First-principles data

Crystal & Space group & System & Method & Cell volume per atom [A^3/atom] & expt. \\
\hline
ZnSnSiO5 & P2_1/m & - & HSE06 hybrid DFT & 13.4 & - \\
KAgMgF4 & I4mm & - & r2SCAN meta-GGA & 13.8 & - \\
NbMo3CN3 & P3m1 & +0.8% biaxial strain in the (0001) plane & DFT (PBEsol) & 10.3 & - \\
CIN & R3m & at 4 GPa & r2SCAN+D3(BJ)-ATM+SOC & 20.4 & - \\
HfNbW2Si2 & Amm2 & - & r2SCAN meta-GGA & 16.0 & - \\
ScTi3Sn7SbO16 & P21 & - & r2SCAN meta-GGA & 15.7 & - \\
Na4IrO4 & I4/m & - & r2SCAN meta-GGA & 13.2 & - \\
Cu2MoSe4 & I-42m & - & rev-vdW-DF2 & 23.3 & - \\
α-nickel diarsenide & - & - & r2SCAN meta-GGA & 16.0 & volume = 16.03 Å³/atom (diffraction) \\
La2Cu4AgGa3 & P-4m2 & - & r2SCAN meta-GGA & 18.7 & - \\
Rb2AgAu3I8 & C2/c & - & r2SCAN+rVV10 & 36.2 & volume = 36.73 Å³/atom (diffraction) \\
Y2MnNi3P4 & P-4m2 & - & r2SCAN meta-GGA & 14.7 & - \\
Ti2CoPd & P4/mmm & - & r2SCAN+rVV10 & 13.9 & - \\
Cs3As4OCl6F7 & P1 & - & HSE06 hybrid DFT & 30.8 & - \\
Ba2YInSe5 & Cmc2_1 & - & vdW-DF2 & 33.0 & volume = 29.37 Å³/atom (153 K, diffraction) \\
MoZn2 & Cmcm & - & N12 & 14.5 & - \\
B5Al3PSb7 & Pmm2 & -2.4% uniaxial strain along [100] & r2SCAN meta-GGA & 20.9 & - \\
ZrTiVO6 & P2_1/c & - & r2SCAN+U & 11.5 & - \\
sulfur & Cmcm & at 6 GPa & rVV10 & 20.1 & S (Fddd) at ambient pressure: volume = 25.32 Å³/atom (diffraction) \\
Sc2Mn4Co3C3 & C2/c & - & r2SCAN meta-GGA & 11.5 & - \\
Ni5Ge & Cmme & no spin & DFT (PBEsol) & 10.7 & - \\
InAl2B2As5 & Imm2 & - & r2SCAN meta-GGA & 19.7 & - \\
Ti2As & Pnma & - & r2SCAN meta-GGA & 15.9 & - \\
MnPSe4 & P-1 & - & DFT-LDA & 19.8 & - \\
Li3CuH4 & I-42m & - & HSE06 hybrid DFT & 9.1 & - \\
HfTaSi & P4/nmm & - & optB88-vdW & 17.9 & - \\
C8H19NO8 & P-1 & - & r2SCAN+rVV10 & 7.7 & - \\
Cs2AuAs & Cmcm & +0.75% biaxial strain in the (001) plane & AM05 & 37.0 & - \\
P2Se & P2_1/m & +1.5% biaxial strain in the (001) plane & rVV10 & 22.9 & - \\
Na2HgMnCl6 & P21/c & - & r2SCAN+U & 23.2 & - \\
Bi3Al5O12 & Ia-3d & - & HSE06 hybrid DFT & 11.5 & - \\
CaYPt4In2 & P-6m2 & - & DFT (PBEsol) & 19.8 & - \\